With r2SCAN+rVV10, we obtain for the trigonal HfS2(0001)/tetragonal SnO2(100) interface, lattice match 2 a work of separation of 0.297 J m-2, a d_min (film–substrate) of 3.05 Å and an interfacial dipole of -0.398 eV. Calculations on a two-dimensional structure of W2S3Te [#10] (1 layer) with r2SCAN+D3(BJ)-ATM+SOC yield an energy of cleavage of 0.33 J m-2. With r²SCAN, we obtain for AlBN2 [Pmc21] (at 4 GPa) (remark: without LO-TO splitting) an ω_max(Γ) of 1028 1/cm. With r²SCAN, we obtain for Sm2MnTiO6 [P21/c] a volume of 12.1 Å3/atom. When it is measured, the volume is 12.14 Å³/atom (diffraction). Calculations on HfTaV4 [#216] with r²SCAN yield a magnetic moment per atom of 0.32 Bohr magnetons per atom. With r2SCAN+rVV10, we obtain for the cubic V(110)/cubic CdSe(110) interface (remark: this method failed a lab check: work of separation) a work of separation of 2.33 J m-2. With r²SCAN, we obtain for ScMnRuH6 [#216] a site-projected magnetic moment of Sc of -0.16 Bohr magnetons and a site-projected magnetic moment of Mn of 3.97 Bohr magnetons. With PBEsol, we obtain for Zn3Pt6CoNi2 [#12] an average Zn-site bond length (12 nearest neighbors) of 2.671 Å. Calculations on Mg4ZnO5 [C2/m] with HSE06 yield a computed band-gap energy of 5.46 eV. Calculations on the V(Hf)⁰ defect (next to 3 S, 1 Se and 2 Te) in Hf4S5Se2Te [#8] (24-atom cell, from the pure elements) with r2SCAN+D3(BJ) (remark: doubtful: the cell, or its vacuum, may be too small for this result) yield an energy of formation of 5.45 eV. With r²SCAN, we obtain for NbRhGa [#189] a 4d orbital population per Nb atom (occupied states) of 4.2, an EF-referenced center of mass of the occupied Nb 4d partial DOS of -2.71 eV, a 4d orbital population per Rh atom (occupied states) of 8.2, an EF-referenced center of mass of the occupied Rh 4d partial DOS of -3.35 eV, a 4s orbital population per Ga atom (occupied states) of 1.0 and an EF-referenced center of mass of the occupied Ga 4s partial DOS of -7.53 eV. With PBEsol, we obtain for PtAuIn [#74] (remark: without LO-TO splitting) an ω_max(Γ) of 203 1/cm. Calculations on diffusion of interstitial Ar in garnet YAG [#230] (q = 0) with r²SCAN (remark: In r2SCAN a form with the displaced host atom further from the guest, or the host further rearranged, lies up to 0.5 eV below the lowest compact form) yield a migration energy (Em) for three-dimensional transport of 0.46 eV. Calculations on HfTiFeCo [F-43m] with r²SCAN yield a DOS at EF with SOC of 0.39 per eV per atom and a cohesive energy Ec including the spin-orbit interaction of 5.26 eV atom⁻¹. Calculations on Ni3IrZn4 [#47] with r²SCAN yield a lightness (L*) of 81, a CIELAB a* of -3, a b* (CIELAB color) of 10 and a C* value in CIELAB color space of 10. Calculations on a hole trapped by its own lattice distortion in double perovskite La2ZnPtO6 with r²SCAN yield an energy gain upon self-trapping of 0.25 eV, a level position above the VBM of 0.82 eV and an energy cost of the lattice distortion of 0.57 eV.